Simulation summary

A Cl-on-F substitution (ClF) in a sheet of ZrP2O6F2 (1 out of 6) was studied in r2SCAN (remark: doubtful), where its valence band maximum below the vacuum level equals 8.15 eV.
rhombohedral AgRu2Y4 (space group R-3m, no. 166) was studied in r2SCAN, where its first-neighbor distance r(Y–Ru) equals 2.88 Å and its first-neighbor distance r(Y–Ag) equals 3.03 Å.
orthorhombic SnPt2 (space group Pnma, no. 62) was studied in r2SCAN, where its Pt 5d PDOS per atom integrated over occupied states equals 9.1, its mean energy of the filled platinum 5d states measured from the Fermi level equals -3.45 eV, its Sn 5s PDOS per atom integrated over occupied states equals 1.4, its mean energy of the filled tin 5s states measured from the Fermi level equals -8.45 eV, its Sn 5p PDOS per atom integrated over occupied states equals 2.6 and its mean energy of the filled tin 5p states measured from the Fermi level equals -4.73 eV.
Within r2SCAN, MnIr5 (space group Cmmm) is found to have a second-order elastic constant C11 of 517 GPa, a second-order elastic constant C12 of 199 GPa, a second-order elastic constant C13 of 223 GPa, a second-order elastic constant C22 of 495 GPa, a second-order elastic constant C23 of 201 GPa and a second-order elastic constant C33 of 507 GPa.
Measurements on LiZnPS4 (I-4) find an optical gap of 3.38 eV (at an unstated temperature). tetragonal LiZnPS4 (lithium zinc thiophosphate) (space group I-4, no. 82) was studied in r2SCAN0, where its theoretical bandgap energy equals 4.81 eV.
The Mg-vacancy pair (MgTi–VO) in anatase titanium(IV) oxide (space group I4_1/amd, no. 141) was studied in HSE06, where its complex binding energy (energy released on pairing) for E_F at midgap equals 0.35 eV, its complex binding energy (energy released on pairing) for E_F at the CBM equals 0.35 eV and its complex binding energy (energy released on pairing) for neutral pair from neutral constituents equals 5.42 eV.
Within r2SCAN, Nb3N (space group Pnma) (remark: metallic, and in good metals electrons carry most of the heat) is found to have a Pugh's ratio B/G of 2.09, a longitudinal speed of sound of 6.50 km/s, a transverse speed of sound of 3.51 km/s, an average sound velocity of 3.92 km/s, a Debye temperature (Θ_D) of 472 K and a lower limit of lattice thermal conductivity of 1.2 W m-1 K-1.
Within r2SCAN+rVV10, cubic ZnNiCoTi(110) surface (space group F-43m, no. 216) (film 6.1 angstroms in thickness) is found to have a D(E) averaged from about 0.2 eV below to about 0.2 eV above E_F of 0.812 states/eV per atom.
Within r2SCAN+U, trigonal Mn2CdTl3F9 (space group P-3m1, no. 164) is found to have an ab-plane hole mass of 15 m₀.
H vacancy in C3H4BN2Cl3 (space group P-1) (site 2i at 0.45 0.73 0.86, in equilibrium with the phases into which the crystal would decompose) was studied in r2SCAN+rVV10 with HSE06 band edges (remark: further charges may be stable), where its E_form at the VBM (q = +1) equals 0.18 eV, its E_form at the VBM (q = 0) equals 2.22 eV and its E_form at the VBM (q = -1) equals 4.91 eV.
Within r2SCAN, monoclinic Sc6GeTe5 (space group C2/m, no. 12) is found to have an unscreened free-carrier plasma energy ħω_p of 2.98 eV, a lowest of the three principal unscreened plasma energies of 2.79 eV, a first (lowest) plasmon energy of 16.69 eV, a solar absorptivity of the opaque material of 62 %, a luminous transmittance of a 10 nm thick film of 48 % and a hyperbolic bandwidth of 0.00 eV.
Within r2SCAN, ScPdCuAl (space group F-43m) is found to have a real permittivity ε′ at 633 nm of -8.7 and an ε″(633 nm) of 8.2.
Within r2SCAN+rVV10, K3BrCl2 (space group P-3m1) is found to have a V_zz(Br) of 1.65 ×10²¹ V/m², an asymmetry parameter of the electric field gradient at Br of 0.00, an absolute value of the nuclear quadrupole coupling constant of bromine of 12.3 MHz, a highest nuclear quadrupole resonance frequency of bromine of 6.17 MHz, a V_zz(Cl) of -0.30 ×10²¹ V/m² and an asymmetry parameter of the electric field gradient at Cl of 0.00.
Within r2SCAN, orthorhombic Zn14AgHf (space group Amm2, no. 38) is found to have a V_zz(Hf) of 4.90 ×10²¹ V/m², an asymmetry parameter of the electric field gradient at Hf of 0.06, an absolute value of the nuclear quadrupole coupling constant of hafnium of 400 MHz, a highest nuclear quadrupole resonance frequency of hafnium of 85.6 MHz, a V_zz(Ag) of -6.74 ×10²¹ V/m² and an asymmetry parameter of the electric field gradient at Ag of 0.01.
As measured, the interface of GaN with Si3N4 has a valence band offset of 0.4 eV (Si3N4's edge is the higher, (0001) face, type II alignment, GaN (0001) surface, photoemission). amorphous Si3N4 on GaN(000-1) was studied in r2SCAN with HSE06 band edges (remark: this method missed its lab check), where its valence-band offset ΔE_v (barrier for holes) equals -0.14 eV and its E_c(insulator) − E_v(semiconductor) equals 3.91 eV.
Within BEEF-vdW, rhombohedral In2Ni2Mg3 (space group R-3m, no. 166) (remark: doubtful: it includes the strain energy of another functional's geometry) is found to have a formation energy from the elements of -0.14 eV per atom.
Within r2SCAN shifted to the HSE06 gap, trigonal Sc2CHF (space group P3m1, no. 156) is found to have a theoretical absorption onset energy minus bandgap of 0.37 eV, a direct absorption onset at α = 10 μm⁻¹ of 2.32 eV, an optical absorption coefficient for vertical transitions at a wavelength of 589 nm of 0.00 per μm and an ideal solar conversion efficiency of a 0.5 micron thick PV cell without phonon-assisted absorption of 13.2 %.
Within r2SCAN, cubic InNbCo2 (space group Fm-3m, no. 225) is found to have a μ_0M of 0.40 T and a spin polarization P at the Fermi energy of 95 %.
Within r2SCAN+rVV10, the monolayer InSe/1T-TaS2 interface is found to have an ideal work of separation (unrelaxed) of 0.253 J m⁻², an interfacial separation d_int of 3.292 Å, a WF of the contact of 5.196 eV and a vacuum-level shift ΔE_vac upon sheet adsorption of -0.082 eV.
Within r2SCAN+D3(BJ), WSCl4 (space group P-1) is found to have a theoretical bandgap energy of 2.04 eV.
tetragonal AlMo2W (space group P4_2/mmc, no. 131) was studied in r2SCAN, where its shear modulus equals 138 GPa, its Young's modulus E equals 348 GPa, its ν equals 0.26, its theoretical density equals 11 g/cm³, its hydrostatic bulk modulus equals 247 GPa and its universal anisotropy equals 0.21.
Within r2SCAN+U and HSE06, cubic UMnBa2O6 (space group Fm-3m, no. 225) (remark: has imaginary modes) is found to have an ε_∞ of 4.43, an optical index n of 2.10, a birefringence of 0.000, a sub-gap reflectivity R of 0.127, a clamped-ion polarisability of 19.4 Å³ per formula unit and a highest infrared-active longitudinal optical mode frequency of 665 cm⁻¹.
Within r2SCAN+rVV10, C14H14CdO8 (space group P-1) is found to have a second-order elastic constant C24 of -7.6 GPa, a second-order elastic constant C25 of 1.3 GPa, a second-order elastic constant C26 of -1.1 GPa, a second-order elastic constant C34 of -25.8 GPa, a second-order elastic constant C35 of 1.8 GPa and a second-order elastic constant C36 of -1.1 GPa.
MgZn2TeO6 (space group C2/c) was studied in r2SCAN, where its absolute value of the nuclear quadrupole coupling constant of zinc equals 18.0 MHz, its highest nuclear quadrupole resonance frequency of zinc equals 5.09 MHz, its V_zz(Te) equals -10.8 ×10²¹ V/m² and its asymmetry parameter of the electric field gradient at Te equals 0.09.
Within r2SCAN, monoclinic PaAcSr2N4 (space group P2/m, no. 10) is found to have an energy separation between the two highest valence bands of 0.30 eV.
Within r2SCAN+rVV10, monoclinic TlK2P7 (space group Cc, no. 9) is found to have a formation energy from the elements of -0.33 eV per atom.
Within r2SCAN+rVV10, non-crystalline Si0.61Y0.39O1.451N0.236 (remark: a learned potential made the glass; this method failed its lab check; its conductivities tend to be low) is found to have an AF thermal conductivity at 600 K of 0.918 W m-1 K-1.
InAlAs2(001) with a Pt overlayer was studied in r2SCAN, where its specific interface energy γ_i equals -1.51 J m⁻².
Within r2SCAN+rVV10, the (010) surface of AgCd2GaS4 (space group Pmn21) is found to have a surface energy σ of 0.52 J m⁻².
When C (diamond, Fd-3m) is measured, the highest zone-centre phonon is 1332 cm⁻¹ (single crystal, T2g, Raman). rhombohedral C (carbon) (space group R-3m, no. 166) was studied in GFN1-xTB (tight binding) (remark: doubtful: the k-mesh, or the interpolation on it, may be too coarse; without LO-TO splitting), where its top zone-centre optical mode equals 1516 cm⁻¹.
Within r2SCAN+rVV10, CsTlPdBr4 (space group Pmmm) is found to have a VBM-referenced center of mass of the occupied Pd 4d partial DOS of -1.55 eV, a Br 4p PDOS per atom integrated over occupied states of 5.4 and a VBM-referenced center of mass of the occupied Br 4p partial DOS of -1.95 eV.
monoclinic C16H10 (space group P2_1/c, no. 14) was studied in r2SCAN+rVV10, where its shear modulus equals 5.2 GPa, its Young's modulus E equals 13.4 GPa, its ν equals 0.28, its theoretical density equals 1.26 g/cm³, its hydrostatic bulk modulus equals 9.7 GPa and its universal anisotropy equals 0.61.